DFT results

[vdW-DF-cx] monoclinic CsK2Au3Br6 [C2/m]: calculated smallest direct gap = 3.219 eV
[r²SCAN] triclinic C6H6AlIO2 [P-1]: calculated smallest direct gap = 3.461 eV
[HISS+SOC] trigonal AlAsSiSe [P3m1], uniaxial [11-20] strain of +2%, laterally clamped: calculated smallest direct gap = 2.537 eV
[HSE06+D3(BJ)] orthorhombic C2H6Br5SeTa [Cmc21], at a pressure of 2 GPa: calculated smallest direct gap = 2.755 eV
[evGW0@r2SCAN] tetragonal SrSc2HfO6 [P4/mmm]: calculated smallest direct gap = 2.941 eV
[HSE06] Ag2RhO2F [P-3m1]: calculated smallest direct gap = 1.209 eV, hole mass (harmonic mean over directions) = 2.504 m_e
[HISS] Pb2ZrTiO6 [Cm]: calculated smallest direct gap = 4.438 eV, hole mass (harmonic mean over directions) = 0.553 m_e, shear modulus (Hill average) = 46.68 GPa, Young's modulus (Hill average) = 124.3 GPa, Poisson's ratio (Hill average) = 0.332, longitudinal speed of sound in a polycrystal = 4.832 km/s; vs observed: PbZr0.5Ti0.5O3 (alloy): shear modulus 30 GPa (ceramic, sample possibly porous)
[PBEsol] Ga5P4As [R3m], on the lattice of Ga5P4Sb: calculated smallest direct gap = 0.946 eV; vs observed: GaP0.8As0.2 (alloy, F-43m): smallest direct gap 2.44 eV (polycrystal, 1e+17 carriers per cm³, 300 K, electroreflectance)
[MS0] monoclinic Ba2AgAuO4 [C2/m]: calculated smallest direct gap = 1.669 eV
[CAM-B3LYP] rhombohedral barium nitride (Ba3N2) [R-3c]: calculated smallest direct gap = 3.369 eV
[PBEsol] orthorhombic Si4C3Ge [Pmc21], (010) surface, 11.3 Å thick film: calculated smallest direct gap = 0.627 eV
[LDA] cubic Zn2HfO4 [Fd-3m]: calculated smallest direct gap = 2.709 eV
[LDA] monoclinic Ga2Al2NP3 [Cm]: calculated smallest direct gap = 0.365 eV
[HSE06] cubic BeHg3S4 [P-43m], biaxially strained by +1.2% in the (001) plane: calculated smallest direct gap = 1.464 eV, hole mass (harmonic mean over directions) = 0.860 m_e, energy relative to the unstrained cell = 1.400 meV/atom, mean in-plane stress, positive in tension = 0.840 GPa
[HSE06] triclinic ordered Al0.75Ga0.25O [P1], +2.4% [001] uniaxial strain: calculated smallest direct gap = 3.617 eV
[QSGW] LaScO3 [Imma]: calculated smallest direct gap = 6.747 eV; vs observed: LaScO3 (Pnma): band gap 6.0 eV (onset of optical conductivity)
[GW (G₀W₀@PBE)] Al2CuAgO4 [P-6m2]: calculated smallest direct gap = 2.543 eV
[HSEsol] monoclinic MgCdHgTe3 [Cm], (010) surface, 9.2 Å thick film: calculated smallest direct gap = 2.119 eV
[r2SCAN50] tetragonal Ca4AsTe2Cl [I4/mmm]: calculated smallest direct gap = 4.579 eV
[PBEsol] Na4CdN2 [R-3m]: calculated smallest direct gap = 0.325 eV
[HSE06+D3(BJ)] rhombohedral titanium disulfide (TiS2) [R-3m], at a pressure of 1 GPa: calculated smallest direct gap = 1.199 eV
[rev-vdW-DF2] monoclinic Zr2SOH2Br2 [Pm], under +2.4% shear between [100] and [010]: calculated smallest direct gap = 2.500 eV
[HISS] monoclinic KICl [Cm]: calculated smallest direct gap = 3.474 eV, shear modulus (Hill average) = 2.65 GPa, Young's modulus (Hill average) = 7.19 GPa, Poisson's ratio (Hill average) = 0.358, longitudinal speed of sound in a polycrystal = 2.127 km/s, transverse speed of sound in a polycrystal = 0.999 km/s
[HSE06] triclinic ordered Ba0.5Sr0.5In2O4 [P1]: calculated smallest direct gap = 2.743 eV
[RS-DDH] tetragonal Rb4HfSe4 [I-42m], biaxially strained by +1.5% in the (001) plane: calculated smallest direct gap = 4.348 eV
[r2SCANh] tetragonal CuAgB2S4 [I-4], biaxially strained by +2.4% in the (100) plane: calculated smallest direct gap = 3.021 eV, energy relative to the unstrained cell = 8.044 meV/atom, mean in-plane stress, positive in tension = 3.494 GPa
[Hartree-Fock] cubic lead metasilicate (PbSiO3) [Pm-3m]: calculated smallest direct gap = 10.88 eV
[r2SCAN+D3(BJ)] orthorhombic Ag2GeS2Te [Imm2]: calculated smallest direct gap = 0.434 eV
[HSE06+D3] GeI3 [R-3], at 4 GPa: calculated smallest direct gap = 2.612 eV
[DD-r2SCANH] tetragonal Fr2SbIBr4 [I4mm]: calculated smallest direct gap = 4.597 eV
[PBEsol] orthorhombic zinc selenide (ZnSe) [Pmmn], (010) surface, 6.1 Å thick film: calculated smallest direct gap = 1.874 eV; vs observed: bulk ZnSe (cubic, F-43m): band gap 2.6 eV
[mBEEF] chalcopyrite copper aluminum disulfide, +2% [001] uniaxial strain: calculated smallest direct gap = 2.499 eV; vs observed: unstrained CuAlS2 (chalcopyrite, I-42d): band gap 3.49 eV (direct)